r2SCAN run on tetragonal SrCoSb2S5 (space group P4/mbm) (remark: the magnetic order is undecided) finished: largest local moment = 1.10 μB, saturation magnetization = 0.06 T, spin polarization ratio at the Fermi energy (absolute value) = 21 %, energy of the lowest non-ferromagnetic order relative to the ferromagnetic state = 1 meV per magnetic atom
r2SCAN+U run on monoclinic MgV3Si2O8 (space group C2/c) finished: largest local moment = 2.14 μB, saturation magnetization = 0.00 T, energy of the lowest non-ferromagnetic order relative to the ferromagnetic state = -277 meV per magnetic atom
r2SCAN run on monoclinic K3MnO3 (space group P2_1/c) finished: largest local moment = 2.97 μB, saturation magnetization = 0.00 T, energy of the lowest non-ferromagnetic order relative to the ferromagnetic state = -43 meV per magnetic atom
PBEsol run on monoclinic Ba3La8CuF32 (space group Cm) (remark: the magnetic order is undecided) finished: largest local moment = 0.71 μB, saturation magnetization = 0.02 T, energy of the lowest non-ferromagnetic order relative to the ferromagnetic state = 0.0 meV per magnetic atom
r2SCAN run on Co4Si3 (space group Cmcm) finished: largest local moment = 1.16 μB, saturation magnetization = 0.09 T, spin polarization ratio at the Fermi energy (absolute value) = 10 %
r2SCAN run on Co3Ga2Ge (space group Cmmm) finished: largest local moment = 0.76 μB, saturation magnetization = 0.32 T, spin polarization ratio at the Fermi energy (absolute value) = 24 %, energy of the lowest non-ferromagnetic order relative to the ferromagnetic state = 18 meV per magnetic atom
r2SCAN run on hexagonal Nd3Mn3Fe8B4 (space group P6/mmm) (remark: 4f moments left out) finished: largest local moment = 2.87 μB, saturation magnetization = 1.20 T, spin polarization ratio at the Fermi energy (absolute value) = 44 %, energy of the lowest non-ferromagnetic order relative to the ferromagnetic state = 27 meV per magnetic atom
r2SCAN run on Fe3Rh4Al (space group P4/mmm) finished: largest local moment = 3.42 μB, saturation magnetization = 1.44 T, spin polarization ratio at the Fermi energy (absolute value) = 75 %, energy of the lowest non-ferromagnetic order relative to the ferromagnetic state = 21 meV per magnetic atom
r2SCAN+rVV10 run on orthorhombic VHBr (space group Pmmn) finished: largest local moment = 1.73 μB, saturation magnetization = 0.00 T, energy of the lowest non-ferromagnetic order relative to the ferromagnetic state = -271 meV per magnetic atom
r2SCAN+D4 run on V2Te3I4 (space group P-3m1) (remark: the magnetic order is undecided) finished: largest local moment = 2.70 μB, saturation magnetization = 0.23 T, energy of the lowest non-ferromagnetic order relative to the ferromagnetic state = 0.0 meV per magnetic atom
r2SCAN+U run on tetragonal GaV2O4 (space group I4_1/amd) finished: largest local moment = 1.82 μB, saturation magnetization = 0.00 T
r2SCAN run on triclinic Cu3MoO6 (space group P-1) (remark: the magnetic order is undecided) finished: largest local moment = 0.62 μB, saturation magnetization = 0.09 T
r2SCAN run on triclinic Sr6(O2)7 (space group P-1) (remark: the magnetic order is undecided) finished: largest local moment = 0.33 μB, saturation magnetization = 0.00 T, energy of the lowest non-ferromagnetic order relative to the ferromagnetic state = -1 meV per magnetic atom
r2SCAN+U run on triclinic YTiO3 (space group P-1) finished: largest local moment = 0.68 μB, saturation magnetization = 0.00 T, energy of the lowest non-ferromagnetic order relative to the ferromagnetic state = -17 meV per magnetic atom; vs experiment: YTiO3 (Pnma): ordered moment = 0.753 μB (for Ti, the component along the 7.6 Å axis, at 2 K, by neutron diffraction, on a powder); YTiO3 (orthorhombic GdFeO3-type perovskite, Pnma): saturation moment per atom = 0.16 μB (single crystal, magnetometry)
r2SCAN run on monoclinic Ge3MoO8 (space group C2/m) finished: largest local moment = 1.04 μB, saturation magnetization = 0.00 T, energy of the lowest non-ferromagnetic order relative to the ferromagnetic state = -18 meV per magnetic atom
r2SCAN run on monoclinic FeGa2AlN4 (space group P2_1) finished: largest local moment = 3.50 μB, saturation magnetization = 0.00 T, energy of the lowest non-ferromagnetic order relative to the ferromagnetic state = -247.4 meV per magnetic atom
r2SCAN+U run on orthorhombic CsNiO2 (space group Cmce) finished: largest local moment = 1.78 μB, saturation magnetization = 0.00 T, energy of the lowest non-ferromagnetic order relative to the ferromagnetic state = -139 meV per magnetic atom
r2SCAN+U run on tetragonal Nd2NiO4 (space group P4_2/ncm) (remark: 4f moments left out) finished: largest local moment = 1.61 μB, saturation magnetization = 0.00 T, energy of the lowest non-ferromagnetic order relative to the ferromagnetic state = -119 meV per magnetic atom; vs experiment: ordered moment = 3.2 μB (low-temperature tetragonal (LTT) Ruddlesden-Popper, powder, for Nd, 1.5 K, earlier experiment)
r2SCAN+rVV10 run on triclinic CrNbRuSe6 (space group P-1) finished: largest local moment = 2.65 μB, saturation magnetization = 0.00 T, spin polarization ratio at the Fermi energy (absolute value) = 0.00 %, energy of the lowest non-ferromagnetic order relative to the ferromagnetic state = -5 meV per magnetic atom
r2SCAN run on tetragonal CrFe11Si4 (space group P4mm) (remark: the magnetic order is undecided) finished: largest local moment = 2.80 μB, saturation magnetization = 0.00 T, spin polarization ratio at the Fermi energy (absolute value) = 0.00 %, energy of the lowest non-ferromagnetic order relative to the ferromagnetic state = -10 meV per magnetic atom
r2SCAN run on triclinic SrNbO2 (space group P-1) finished: largest local moment = 0.02 μB, saturation magnetization = 0.01 T, spin polarization ratio at the Fermi energy (absolute value) = 28 %
r2SCAN run on trigonal TaRh6In5 (space group P-3m1) (remark: the magnetic order is undecided) finished: largest local moment = 0.23 μB, saturation magnetization = 0.07 T, spin polarization ratio at the Fermi energy (absolute value) = 21 %, energy of the lowest non-ferromagnetic order relative to the ferromagnetic state = 2 meV per magnetic atom
r2SCAN run on trigonal MnAl6C4 (space group P-3m1) finished: largest local moment = 4.01 μB, saturation magnetization = 0.00 T, spin polarization ratio at the Fermi energy (absolute value) = 0.00 %, energy of the lowest non-ferromagnetic order relative to the ferromagnetic state = -77 meV per magnetic atom
r2SCAN run on triclinic Ni6Au3Ga2 (space group P-1) (remark: the magnetic order is undecided) finished: largest local moment = 0.42 μB, saturation magnetization = 0.16 T, spin polarization ratio at the Fermi energy (absolute value) = 47 %, energy of the lowest non-ferromagnetic order relative to the ferromagnetic state = 0.0 meV per magnetic atom
r2SCAN run on tetragonal ZrTi2Ge (space group P4_2/n) finished: largest local moment = 0.79 μB, saturation magnetization = 0.00 T, spin polarization ratio at the Fermi energy (absolute value) = 0.00 %, energy of the lowest non-ferromagnetic order relative to the ferromagnetic state = -45 meV per magnetic atom
r2SCAN+rVV10 run on YNiGaS4 (space group P4122) finished: largest local moment = 1.40 μB, saturation magnetization = 0.00 T, energy of the lowest non-ferromagnetic order relative to the ferromagnetic state = -25.2 meV per magnetic atom
r2SCAN run on triclinic YZr5O12 (space group P1) finished: largest local moment = 0.46 μB
r2SCAN run on trigonal BiCrTeO6 (space group P-31c) finished: largest local moment = 2.39 μB, saturation magnetization = 0.00 T, energy of the lowest non-ferromagnetic order relative to the ferromagnetic state = -8 meV per magnetic atom
r2SCAN run on monoclinic Ti6AlSn (space group P2_1/m) finished: largest local moment = 0.86 μB, saturation magnetization = 0.00 T, spin polarization ratio at the Fermi energy (absolute value) = 0.00 %
HSE06 run on spinel Fe2GeO4 finished: largest local moment = 3.49 μB, saturation magnetization = 0.00 T; vs experiment: ordered moment = 4.05 μB (for Fe, 1.8 K, neutron powder diffraction)
r2SCAN+U run on Ni6SiO8 (space group Fm-3m) finished: largest local moment = 1.66 μB, saturation magnetization = 0.00 T, energy of the lowest non-ferromagnetic order relative to the ferromagnetic state = -96.1 meV per magnetic atom
r2SCAN run on monoclinic Fe10Pt17Al3 (space group C2) finished: largest local moment = 3.33 μB, saturation magnetization = 0.98 T, spin polarization ratio at the Fermi energy (absolute value) = 36 %, energy of the lowest non-ferromagnetic order relative to the ferromagnetic state = 32 meV per magnetic atom